* half-Heusler TiNiSn: PET-OMAD-S (machine-learned potential) longitudinal sound velocity v_l (polycrystalline) 5.410 km s⁻¹, polycrystalline transverse sound velocity 3.044 km s⁻¹, θ_D from elastic constants 393.3 K [experimental value: Debye temperature 417 K (calorimetric, low-temperature specific heat)]
* ErFeC2 (Amm2): r²SCAN calculated density 8.59 g/cm3, energy above the lowest-energy combination of other phases 28 meV per atom, total density of states (TDOS) at E_F 0.40 per eV per atom
* VGeSi (P4/nmm): r²SCAN lowest zone-center optical phonon frequency (negative if imaginary) 156.9 cm^-1
* GeP3 (R-3m): PBEsol ρ(300 K) for 8 nm × 8 nm wire 28.6 μΩ-cm
* rhombohedral Sb2Se3: HSE06 computed E_g 0.4 eV [experimental value: Sb2Se3 (Pnma): band gap 1.2 eV (300 K)]
* CsBr3Cl2 (P6_3/mmc): r²SCAN+rVV10 net spin moment 0.0 μ_B/atom
* β-GaAlO3 (C2/m), +2.4% biaxial strain in the (010) plane, other dimensions held: HSE06@PBE computed E_g 4.3 eV [experimental value: GaAlO3 (alloy, R-3c): band gap 6.45 eV (film, XPS energy-loss onset)]
* ScSbO4 (Cmmm): HSE06 net spin moment 0.0 μ_B/atom
* LiAcTeF2 (R3m): HSE06 computed lowest direct bandgap 4.19 eV, calculated density 6.57 g/cm3, energy above the lowest-energy combination of other phases 27 meV per atom
* RuFe2 (Fmmm): PBE density of states within about 0.4 eV of the Fermi energy 1.101 states/eV per atom, degree of spin polarisation around E_F 8.12 %, largest local spin magnetic moment μ_spin 2.559 μ_B
* In2Al4N5P (P3m1), neutral missing In atom (4-fold site), 36-atom supercell, elemental reference states: PET-OMat-S (machine-learned potential) E_f 4.8 eV
* wurtzite-derived Zn2SbN3: HSE06 computed lowest direct bandgap 1.53 eV [experimental value: Zn2SbN3 (alloy, P63mc): band gap 1.55 eV (film, 4.25 K, near-band-edge photoluminescence)]
* AgPS2 (R-3): PET-MAD-S 1.6 (machine-learned potential) lowest zone-center optical phonon frequency (negative if imaginary) 38.16 cm^-1
* TiRhNiAl (P4mm): MACE-MPA-0 (machine-learned potential) V/N 14 Å³/atom
* RuBi2 (Pnnm): r²SCAN+rVV10 net spin moment 0.0 μ_B/atom
* ordered RbBr0.5Cl0.5 (R-3m): r²SCAN+rVV10 calculated density 3.17 g/cm3, energy above the lowest-energy combination of other phases 7 meV per atom, energy of cohesion 3.24 eV per atom